{"compound": "ClNa", "method": "r2SCAN", "mean atomic volume [Å³/atom]": 22, "measured": "volume 22.42 Å³/atom (295 K, diffraction)"}
{"compound": "hexagonal ZnO(10-10)/β-TeO3(01-12) heterointerface", "method": "r2SCAN+rVV10 with HSE06 band edges", "valence band lineup (ZnO measured from TeO3) [eV]": 1.78, "conduction band lineup (ZnO measured from TeO3) [eV]": 1.15}